We ran r2SCAN+rVV10 on BiSbTe (Pnma) and found that its lattice vibrational entropy at 50 K is 34.5 J/(mol K), its lattice vibrational entropy at 100 K is 73.2 J/(mol K), its lattice vibrational entropy at 200 K is 121.2 J/(mol K), its lattice vibrational entropy at 298 K is 150.3 J/(mol K), its lattice vibrational entropy at 600 K is 201.9 J/(mol K) and its lattice vibrational entropy at 1000 K is 240.0 J/(mol K).
We ran r²SCAN on FeCo5Ir6 (P2/m) and found that its energy above the convex hull is 74 meV atom⁻¹, its E_coh is 5.89 eV/atom, its DOS at E_F is 0.78 per eV per atom, its Sommerfeld parameter γ from the bare DOS at E_F is 22.1 mJ/(mol K²), its theoretical density is 16.3 g/cm^3 and its heat of formation with spin-orbit effects included is 0.022 eV/atom.
We ran r2SCAN, harmonic, at constant volume on AlFeZr (Amm2) and found that its constant-volume heat capacity at 298 K (r2SCAN, harmonic approximation) is 68.1 J/(mol K).
We ran r²SCAN on L12 Pt₃Cr (Pm-3m) and found that its C_V,m at 50 K is 35.6 J/(mol K), its C_V,m at 100 K is 71.2 J/(mol K), its C_V,m at 200 K is 90.8 J/(mol K), its C_V,m at 298 K is 95.6 J/(mol K), its C_V,m at 600 K is 98.8 J/(mol K) and its C_V,m at 1000 K is 99.2 J/(mol K).
We ran r2SCAN+rVV10 on Bi₄PtNi (P2/m) and found that its energy above the convex hull is 47 meV atom⁻¹, its E_coh is 3.63 eV/atom, its DOS at E_F is 0.48 per eV per atom, its Sommerfeld parameter γ from the bare DOS at E_F is 6.84 mJ/(mol K²), its theoretical density is 11.77 g/cm^3 and its heat of formation with spin-orbit effects included is -0.045 eV/atom.
We ran r²SCAN on InTi₂Hf₃ (Cmmm) and found that its energy above the convex hull is 31 meV atom⁻¹, its E_coh is 5.24 eV/atom, its DOS at E_F is 0.66 per eV per atom, its Sommerfeld parameter γ from the bare DOS at E_F is 9.36 mJ/(mol K²), its theoretical density is 10.02 g/cm^3 and its heat of formation with spin-orbit effects included is -0.104 eV/atom.
We ran PBEsol+DMFT on Al₃RuNb₂ (P6₃/mmc) and found that its Sommerfeld constant is 11.448 mJ/(mol K²).
We ran r2SCAN+rVV10 on SnZnCuAgTe₄ (I-4) and found that its energy above the convex hull is 26 meV atom⁻¹, its E_coh is 3.04 eV/atom, its DOS at E_F is 0.02 per eV per atom, its Sommerfeld parameter γ from the bare DOS at E_F is 0.48 mJ/(mol K²), its theoretical density is 6.03 g/cm^3 and its heat of formation with spin-orbit effects included is -0.226 eV/atom.
We ran r²SCAN on AlFeTa₄ (P4/mcc) and found that its energy above the convex hull is 79 meV atom⁻¹, its E_coh is 6.79 eV/atom, its DOS at E_F is 0.67 per eV per atom, its Sommerfeld parameter γ from the bare DOS at E_F is 9.54 mJ/(mol K²), its theoretical density is 13.47 g/cm^3 and its heat of formation with spin-orbit effects included is -0.118 eV/atom.
We ran PBEsol+DMFT on RuCrVTa (P4mm) and found that its Sommerfeld constant is 4.552 mJ/(mol K²).
We ran PBEsol+DMFT on Ti4MoPt (P4/mmm) and found that its Sommerfeld constant is 20.232 mJ/(mol K²).
When Ca2La2Pd3 (R-3m) is calculated with r²SCAN, the energy above the convex hull is 63 meV atom⁻¹, the E_coh is 4.13 eV/atom, the DOS at E_F is 0.71 per eV per atom, the Sommerfeld parameter γ from the bare DOS at E_F is 11.69 mJ/(mol K²) and the theoretical density is 6.09 g/cm^3.
When normal spinel TiMg₂O₄ is calculated with r²SCAN, the lattice vibrational entropy at 50 K is 2.1 J/(mol K), the lattice vibrational entropy at 100 K is 13.3 J/(mol K), the lattice vibrational entropy at 200 K is 56.7 J/(mol K), the lattice vibrational entropy at 298 K is 100.8 J/(mol K), the lattice vibrational entropy at 600 K is 202.3 J/(mol K) and the lattice vibrational entropy at 1000 K is 286.3 J/(mol K). As measured, it has a standard entropy of 24.76 cal/(mol K) (298.16 K, low-temperature calorimetry).
When antiperovskite InHo₃N is calculated with r²SCAN, the energy above the convex hull is 0.0 meV atom⁻¹, the DOS at E_F is 0.36 per eV per atom, the Sommerfeld parameter γ from the bare DOS at E_F is 4.25 mJ/(mol K²) and the theoretical density is 9.60 g/cm^3.
We ran r²SCAN on AuNiF (Pmn2₁) and found that its C_V,m at 50 K is 23.4 J/(mol K), its C_V,m at 100 K is 44.7 J/(mol K), its C_V,m at 200 K is 62.4 J/(mol K), its C_V,m at 298 K is 68.4 J/(mol K), its C_V,m at 600 K is 73.2 J/(mol K) and its C_V,m at 1000 K is 74.1 J/(mol K).
When GaIn₂Mg₆ (P-62m) is calculated with r²SCAN, the energy above the convex hull is 0.0 meV atom⁻¹, the E_coh is 2.14 eV/atom, the DOS at E_F is 0.30 per eV per atom, the Sommerfeld parameter γ from the bare DOS at E_F is 6.30 mJ/(mol K²) and the theoretical density is 3.78 g/cm^3.
When C₁₂H₁₂Br₄CuN₂ (P-1) is calculated with PBEsol+DMFT, the Sommerfeld constant is 7.84 mJ/(mol K²).
When NiCo₂Ta (I-4m2) (+1.5% [100]/[001] shear strain) is calculated with PBEsol+DMFT, the Sommerfeld constant is 36.656 mJ/(mol K²).
We ran r²SCAN on TaZrBiO₆ (P-31c) and found that its lattice vibrational entropy at 50 K is 25.2 J/(mol K), its lattice vibrational entropy at 100 K is 65.7 J/(mol K), its lattice vibrational entropy at 200 K is 143.1 J/(mol K), its lattice vibrational entropy at 298 K is 207.0 J/(mol K), its lattice vibrational entropy at 600 K is 343.8 J/(mol K) and its lattice vibrational entropy at 1000 K is 453.6 J/(mol K).
When Mg₂LaSr (P4/mmm) is calculated with r²SCAN, the energy above the convex hull is 43 meV atom⁻¹, the E_coh is 2.36 eV/atom, the DOS at E_F is 0.67 per eV per atom, the Sommerfeld parameter γ from the bare DOS at E_F is 6.36 mJ/(mol K²) and the theoretical density is 3.36 g/cm^3.
When Cu₆Sn₅:Bi (4 Bi_Sn per 10 Sn sites) is calculated with r²SCAN (remark: it fails the test of stability), the ΔV/V on formation from the elements is -8.39 %, the formation energy relative to the pure elements is 0.0496 eV/atom and the formation energy relative to competing phases is 0.078 eV/atom.
We ran PBEsol+DMFT on B20 CoSi (P2₁3) and found that its Sommerfeld constant is 0.992 mJ/(mol K²). Experiment gives it a Sommerfeld coefficient of 1 mJ/(mol K²) (at a low temperature, from the heat capacity, on a single crystal).
We ran r²SCAN on Ti₆CS₂ (C2/m) and found that its energy above the convex hull is 10 meV atom⁻¹, its E_coh is 5.68 eV/atom, its DOS at E_F is 0.62 per eV per atom, its Sommerfeld parameter γ from the bare DOS at E_F is 13.23 mJ/(mol K²) and its theoretical density is 4.86 g/cm^3.
When Th2Ge (I4/mcm) is calculated with r2SCAN+rVV10, harmonic, at constant volume, the constant-volume heat capacity at 298 K (r2SCAN, harmonic approximation) is 72.9 J/(mol K).
When Pd₄Mg₃Y (P4/mmm) is calculated with r²SCAN, the energy above the convex hull is 24 meV atom⁻¹, the E_coh is 3.95 eV/atom, the DOS at E_F is 0.31 per eV per atom, the Sommerfeld parameter γ from the bare DOS at E_F is 5.92 mJ/(mol K²) and the theoretical density is 7.05 g/cm^3.
When TaWNbC3 (P3m1) is calculated with PBEsol+DMFT, the Sommerfeld constant is 5.952 mJ/(mol K²).
When Al₂Ga₈Zn (P4/mmm) is calculated with r²SCAN, the energy above the convex hull is 154 meV atom⁻¹, the E_coh is 2.70 eV/atom, the DOS at E_F is 0.37 per eV per atom, the Sommerfeld parameter γ from the bare DOS at E_F is 9.6 mJ/(mol K²) and the theoretical density is 5.77 g/cm^3.
When ZnBa₂N₂ (I4/mmm) is calculated with r²SCAN, the lattice vibrational entropy at 50 K is 24.0 J/(mol K), the lattice vibrational entropy at 100 K is 66.5 J/(mol K), the lattice vibrational entropy at 200 K is 129.0 J/(mol K), the lattice vibrational entropy at 298 K is 171.0 J/(mol K), the lattice vibrational entropy at 600 K is 252.5 J/(mol K) and the lattice vibrational entropy at 1000 K is 314.5 J/(mol K).
We ran r²SCAN on PdNi₃TiZr₂As₄ (Pm) and found that its energy above the convex hull is 43 meV atom⁻¹, its E_coh is 4.97 eV/atom, its DOS at E_F is 0.15 per eV per atom, its Sommerfeld parameter γ from the bare DOS at E_F is 4.0 mJ/(mol K²) and its theoretical density is 7.66 g/cm^3.
We ran r²SCAN on La4AgAu3 (Pmm2) and found that its energy above the convex hull is 2 meV atom⁻¹, its E_coh is 4.35 eV/atom, its DOS at E_F is 0.64 per eV per atom, its Sommerfeld parameter γ from the bare DOS at E_F is 12.08 mJ/(mol K²), its theoretical density is 9.31 g/cm^3 and its heat of formation with spin-orbit effects included is -0.763 eV/atom.
We ran r²SCAN on NiSi₃P₂ (P1) and found that its energy above the convex hull is 53 meV atom⁻¹, its E_coh is 4.47 eV/atom, its DOS at E_F is 0.03 per eV per atom, its Sommerfeld parameter γ from the bare DOS at E_F is 0.48 mJ/(mol K²) and its theoretical density is 3.62 g/cm^3.
We ran PBEsol+DMFT on the Au₂Nb (001) surface (Cmcm) (d_slab = 4.8 Å) and found that its Sommerfeld constant is 3.357 mJ/(mol K²).